Task: estimate the DFT (r2SCAN) result for CaTa2F11 (Ibam).
Answer: electronic density of states at the Fermi level N(E_F) 0.062 per eV per atom

Q: What does r2SCAN+rVV10 give for cubic GeO₂ (Pa3̄)?
A: The cell volume per atom is 8.6 Å³ per atom.
Experiment gives GeO2 (P42/mnm) a volume of 9.26 Å³/atom (diffraction).

Q: What does r2SCAN+SOC give for tetragonal Ti₂Pd₂AlSb (I4̄2d)?
A: The hole-band spin splitting is 0.00 meV, the conduction band spin-splitting energy is 0.00 meV and the conduction band spin splitting parameter α_c is 0.13 eV Å.

Q: What does hybrid DFT (HSE06) give for rhombohedral Mo₃N₂ (R3̄m)?
A: The calculated VBM–CBM gap is 0.00 eV.

Q: What does r2SCAN+rVV10 give for rhombohedral TlBa₃US₆ (R3̄c) (for T = 300 K)?
A: The lattice thermal conductivity κ_L in the a direction is 1.0 W m-1 K-1, the κ_L along b is 1.0 W m-1 K-1 and the lattice thermal conductivity along [001] is 1.2 W m-1 K-1.

Q: What does HSE06+SOC give for electron carriers in rhombohedral KIn₃Cr₂O₈(OH)₆ (R3̄m) (remark: The electrons are so heavy that they may hop rather than move in bands, which the calculation assumes)?
A: The Seebeck coefficient (1e+18 cm⁻³ doping, 900 K) is -834 μV K⁻¹, the Seebeck coefficient (1e+19 cm⁻³ doping, 900 K) is -636 μV K⁻¹, the Seebeck coefficient (1e+20 cm⁻³ doping, 900 K) is -437 μV K⁻¹ and the Seebeck coefficient (1e+21 cm⁻³ doping, 900 K) is -237 μV K⁻¹.

Q: What does r2SCAN+D3(BJ) give for trigonal SnPt₄S₇Se₃ (P3m1) (remark: doubtful: the gap is so narrow that the bands may be crossed or inverted)?
A: The calculated VBM–CBM gap is 0.12 eV.

Task: estimate the DFT (r2SCAN) result for orthorhombic KYP₂O₇ (Cmcm).
Answer: hole effective mass along the a axis 2.4 mₑ, m_h* (∥ b) 2.5 mₑ and hole mass parallel to the c-axis 22 mₑ

Q: What does DFT (r2SCAN) give for CoPb2 (I4/mcm)?
A: The net magnetization is 0.00 Bohr magnetons per atom.

Task: estimate the DFT (r2SCAN) result for Y5Cu2Te (I4/mcm) (remark: metallic, and in good metals electrons carry most of the heat).
Answer: bulk-to-shear modulus ratio 2.19, longitudinal acoustic velocity 4.13 km s⁻¹, transverse elastic wave velocity v_t 2.20 km s⁻¹, average sound velocity 2.46 km s⁻¹, Debye temperature T_D 249 K and κ_ph,min 0.55 W m-1 K-1

Task: estimate the r2SCAN+rVV10 with HSE06 band edges result for a monoclinic Ni₃Sn₄(201̄)/orthorhombic barium chloride (001) Schottky contact (remark: this method failed a lab check: a barrier's change between two metals on one substrate).
Answer: Schottky barrier to the conduction band 2.63 eV and Schottky barrier to the valence band 3.62 eV

Q: What does DFT (r2SCAN) give for orthorhombic Sc₆Ni₂Ag (Immm)?
A: The spectral width of the hyperbolic regime is 0.00 eV and the average interband ε₂ between 800 and 2500 nm is 40.

Q: What does r2SCAN+rVV10 give for rhombohedral Pb₃Bi₂Te₂Se₄ (R3̄m)?
A: The linear pressure coefficient of E_g is -123 meV/GPa, the calculated band gap volume deformation potential is 4.49 eV, the calculated dE_g^dir/d ln V is 4.49 eV and the bulk modulus of elasticity is 36.6 GPa.

Task: estimate the r2SCANh result for orthorhombic Al₁₈AsN₁₇ (Fmm2).
Answer: net magnetization 0.00 Bohr magnetons per atom

Task: estimate the r2SCANh result for orthorhombic BaCdGa₄O₈ (Imm2).
Answer: calculated VBM–CBM gap 3.89 eV

Task: estimate the DD-RSH-CAM result for triclinic C₁₀H₅FN₂ (P1̄).
Answer: calculated min. direct gap 4.581 eV

Task: estimate the r2SCAN+rVV10 result for orthorhombic C₅H₇N₃ (P2₁2₁2₁).
Answer: ΔE_f -0.10 eV per atom

Task: estimate the DFT (r2SCAN) result for tetragonal CaMnCoGe₂ (I4̄m2).
Answer: N_3d(E_F) of Ca in states/(eV·Ca atom) 0.14, N_3d(E_F) of Mn in states/(eV·Mn atom) 0.34, N_3d(E_F) of Co in states/(eV·Co atom) 0.64, N_4s(E_F) of Ge in states/(eV·Ge atom) 0.019 and N_4p(E_F) of Ge in states/(eV·Ge atom) 0.18

Task: estimate the r2SCAN+SOC result for electron carriers in orthorhombic Sr(N₃)₂ (Fddd).
Answer: Seebeck coefficient (1e+18 cm⁻³ doping, 300 K) -490 μV K⁻¹, Seebeck coefficient (1e+19 cm⁻³ doping, 300 K) -294 μV K⁻¹, Seebeck coefficient (1e+20 cm⁻³ doping, 300 K) -122 μV K⁻¹ and Seebeck coefficient (1e+21 cm⁻³ doping, 300 K) -32 μV K⁻¹

Q: What does DFT (r2SCAN) give for the (110) surface of Y2P4O13 (C2221) (ending in O (out of YPO2) over O, YPO (out of YPO2) and O, from the bulk band edges)?
A: The VBM depth below vacuum is 8.58 eV.

Task: estimate the DFT (r2SCAN) result for tetragonal TaZnAl₂ (I4/mmm).
Answer: elastic Debye temperature θ_D 455.0 K

Task: estimate the hybrid DFT (HSE06) result for tetragonal GaMoO₄F (P4/nmm) (pressurized to 8 GPa).
Answer: relative volume variation -6.528 %

Q: What does r2SCAN+SOC give for YBi2O4Cl (P4/mmm)?
A: The σ/τ (undoped, 900 K) is 0.00023 ×10¹⁸ per Ω m s.

Q: What does DFT (r2SCAN) give for full-Heusler Ru₂VSi?
A: The shear modulus of elasticity is 149 GPa and the Young's modulus is 379 GPa.

Task: estimate the PET-OMat-S (machine-learned potential) result for Ti2RuNi2Pt5 (P4/mmm) (remark: without LO-TO splitting).
Answer: highest optical phonon frequency at Γ 276 cm⁻¹

Task: estimate the DFT (r2SCAN) result for Pd2AuAl2 (Cmc21).
Answer: average atomic basin volume of palladium from Bader analysis 20.1 Å^3, average atomic basin volume of gold from Bader analysis 22.8 Å^3 and average atomic basin volume of aluminum from Bader analysis 6.8 Å^3

Task: estimate the hybrid DFT (HSE06) result for triclinic Bi₆MgO₄(AsO₄)₄ (P1̄).
Answer: calculated E_g^dir 4.82 eV, calculated band gap in the presence of spin-orbit coupling 4.29 eV and calculated direct band gap with SOC 4.38 eV

Q: What does DFT (LDA) give for cubic perovskite BaNbO₃ (Pm3̄m) (remark: doubtful: it includes the strain energy of another functional's geometry)?
A: The ΔE_f is -3.26 eV per atom.

Task: estimate the DFT (r2SCAN) result for trigonal YIn₂N₃ (P3̄m1).
Answer: volumetric mass density 7.52 g/cm³, decomposition energy (negative if stable) 114 meV atom⁻¹ and cohesive energy 4.49 eV per atom

Task: estimate the DFT (r2SCAN) result for Na2Al2O(BO3)2 (P-31c).
Answer: electron band mass 0.54 mₑ

Task: estimate the DFT (r2SCAN) result for orthorhombic ZrS₃ (Cmcm).
Answer: calculated VBM–CBM gap 1.35 eV
Experimentally, ZrS3 (monoclinic, P21/m) has an optical gap of 2.17 eV (single crystal, optical transmission).

Task: estimate the r2SCAN+U result for trigonal KSrVF₆ (P3̄1c).
Answer: μ_V 1.55 μB